Computed values

PBEsol0 predicts that zinc-blende GaAs has a calculated energy band gap of 1.50 eV. When it is measured, the band gap is 1.43 eV (zincblende).
GGA-PBE predicts that a neutral O interstitial in cubic SrTiO3 [Pm-3m] (40-atom cell, from the pure elements) has a formation energy E_f of 3.87 eV.
HSE gives Cs2LiSbF6 [P4/nmm] a calculated minimum direct energy gap of 6.42 eV.
GGA-PBEsol predicts that half-Heusler ScPdSb [F-43m] has a minimum optical phonon frequency ω_min at the Γ point (imaginary modes negative) of 173.1 cm⁻¹, an isotropic average of the lattice thermal conductivity tensor at 300 K of 14.00 W/m·K and a κ_l,avg (300 K, no isotope scattering) of 14.39 W/m·K.
GFN1-xTB (tight binding) gives zinc-blende AlAs a volume of 21.7 Å^3/atom. Experimentally, it has a volume of 22.67 Å³/atom (diffraction).
GGA-PBEsol predicts that InAlO3 [R3m] (-0.5% biaxial strain in the (0001) plane) (remark: without LO-TO splitting) has a highest phonon wavenumber at q = 0 (without LO–TO splitting) of 648 cm⁻¹.
r2SCAN+rVV10 gives NaCuS [P4/nmm, no. 129] a D_calc of 4.03 g/cm3, an energy above the convex hull of competing phases of 41 meV per atom and a cohesive energy per atom of 3.54 eV atom⁻¹.
a calculation of effective masses (r2SCAN on HSE06's structure, without spin-orbit coupling) predicts that Mg2ZnP2 [P3m1, no. 156] has an effective hole mass m_h* along the direction of smallest mass of 0.19 m₀, a largest principal effective mass of holes of 1.53 m₀, a separation ΔE between the top valence band and the next lower band at the hole band edge of 0.15 eV, a smallest splitting between the lowest and next conduction bands near the conduction band minimum of 0.89 eV, a smallest separation ΔE_min to the next band for near-edge hole states of 0.07 eV and a magnitude of the exchange splitting of the conduction band edge of 0.00 eV.